- Ta3Ru2Ga [P4/mmm]: DFT (PBEsol) frequency of the lowest Γ-point optical mode (negative values denote imaginary frequencies) 64.82 cm^-1, ab-plane electron-phonon resistivity at 300 K 41.91 μΩ cm, c-axis resistivity due to electron-phonon scattering at 300 K 87.43 μΩ cm, electron-phonon mass enhancement parameter λ 0.847, electron mean free path at 300 K 3.667 nm
- CaOsSb [Pnma]: r2SCAN meta-GGA G 43 GPa, Young modulus 115 GPa
- Ge2Sn [I41/amd]: DFT (PBEsol) mean atomic volume 27 Å^3/atom
- Ni3O4 [Imma]: r2SCAN+U+rVV10 crystal density 5.88 g cm⁻³, energy relative to the most stable decomposition products 55 meV atom⁻¹, DOS at E_F 0.34 per eV per atom
- rock salt ZrN [Fm-3m]: r2SCAN+rVV10 density of states N(E) averaged over approximately E_F ± 0.4 eV 0.317 states/eV per atom
- HF with O=C(O)C(F)(F)C(F)(F)F as an additive (temperature 120 °C, pressure 3000 Pa): B3LYP-D3(BJ) saddle energies with OrbMol vibrations in Eyring rates (remark: the pressure is the additive's, beside 1,000 Pa of HF) relative contribution of the additive-assisted pathway to the total nitride etch rate 1, decimal logarithm of the selectivity in favour of nitride 8.74
- ZrTiN [Pmn21]: PET-OMat-S (machine-learned potential) frequency of the lowest Γ-point optical mode (negative values denote imaginary frequencies) 91.33 cm^-1
- LuSeF [P21/m]: r2SCANh mean atomic volume 20 Å^3/atom
- ordered Ba0.25Sr0.25Ca0.5 [P4mm]: r2SCAN meta-GGA crystal density 2.44 g cm⁻³
- Cs2KSmCl6 [Fm-3m]: r2SCAN+rVV10 (remark: 4f levels left out) theoretical bandgap 5.7 eV
- Na2SnI4 [Cmcm]: r2SCAN+rVV10 with independent particles and HSE06's gap, at long wavelengths long-wavelength birefringence in the independent-particle approximation 0.364, long-wavelength refractive index (IPA) 2.30
- 2H-LiNbS2: HSE06 hybrid DFT formation enthalpy -1.5 eV atom⁻¹
- Ba2TiO4 [Fmm2]: r2SCAN meta-GGA static dielectric constant κ 44
- C [Fd-3m], +0.8% biaxial strain in the (001) plane: WC CBM effective mass 0.39 m_0 [lab value: unstrained C (diamond, Fd-3m): electron mass = 0.386 m_e (single crystal, conductivity, time-resolved cyclotron resonance)]
- Cs2CrO4 [P21/m]: r2SCAN meta-GGA theoretical bandgap 3.6 eV
- Sm5CuBi3 [Pnma]: PBEsol with Hubbard-I f levels theoretical Hubbard-I band gap, where it vanishes or is determined by a 4f level 0.0 eV
- Hf3N4 [C2/m]: r2SCAN, from the elastic constants polycrystalline longitudinal sound velocity 5.97 km/s, transverse elastic wave velocity v_t of the polycrystalline material 3.49 km/s, elastic Debye temperature 485 K
- Al3CrO6 [R-3]: r2SCAN+U crystal density 4.32 g cm⁻³, energy relative to the most stable decomposition products 9 meV atom⁻¹
- ScN [Fm-3m], on the lattice of TiN: DFT (PBE) density of states N(E) averaged over approximately E_F ± 0.2 eV 0.040 states/eV per atom
- Mg(IO3)2 [P21]: r2SCAN meta-GGA crystal density 4.62 g cm⁻³, energy relative to the most stable decomposition products -116 meV atom⁻¹, E_coh per atom 3.34 eV atom⁻¹
- GaBr2 [Pnna]: r2SCAN+rVV10 mean atomic volume 31 Å^3/atom
- NaSnN [P63mc]: r2SCAN+rVV10 net magnetic moment μ 0.0 μB/atom
- Cs2NbBr6 [Fm-3m]: r2SCAN+rVV10 net magnetic moment μ 0.1 μB/atom
- LiBaPo3 [Cmcm]: r2SCAN+rVV10 lowest principal plasma energy 0.05 eV, solar absorptance of a flat surface 41 %, negative of the ratio of the real to the imaginary part of the permittivity at 555 nm 1.50, 555 nm reflectivity 68 %, T_vis (daylight, 10 nm thick film) 85 %, ΔR between polarizations at 555 nm 64 points
- CrF2 [P21/c], +2.25% uniaxial strain along [100], other dimensions held: r2SCAN meta-GGA maximum atom-resolved spin moment 3.769 Bohr magnetons, elastic strain energy 1.267 meV atom⁻¹, axial stress under uniaxial loading (tensile positive) 2.062 GPa [lab value: CrF2 (P21/c): ordered moment = 3.6 μB (for Cr, give or take 0.2, at 1.9 K, by neutron diffraction, on a powder)]
- Ni2FeF6 [P42/mnm]: r2SCAN+U crystal density 4.60 g cm⁻³, energy relative to the most stable decomposition products 4 meV atom⁻¹
- FeSi-type CoSi: r2SCAN+rVV10 mean atomic volume 10 Å^3/atom
- BaAlF5 [Pnma]: r2SCAN meta-GGA net magnetic moment μ 0.0 μB/atom
- TiP2 [P6/mmm]: DFT (PBEsol) density of states N(E) averaged over approximately E_F ± 0.2 eV 0.771 states/eV per atom, average v_F 5.104 10⁵ m/s
- antifluorite Na2S, -1% biaxial strain in the (001) plane: PBEsol on HSE06 bands + SOC directionally averaged electron mobility at 300 K 88.14 cm²/Vs, average in-plane electron mobility at 300 K (strain plane) 87.59 cm²/Vs, 300 K electron mobility, perpendicular to the plane of strain 89.23 cm²/Vs
- Li2AlCl5 [P21]: r2SCAN+rVV10 (remark: without LO-TO splitting) highest optical phonon frequency at Γ 520 cm^-1
- Ca-O defect in Al16Ga18In2N36: VASP (HSE06 on PBE+U geometries) defect energy level relative to the valence band maximum 0.5549 eV, capture barrier for holes 0.00788 eV, log₁₀ of the hole capture rate constant -7.40 cm³/s, E_em 2.88 eV